According to HSE06, with r2SCAN's spin-orbit correction, GaS (R-3m) has a theoretical bandgap of the PV cell absorber of 2.41 eV. Measurements on GaS (3-layer polytype, R-3m) find a band gap of 2.55 eV (film, room-temperature photoluminescence).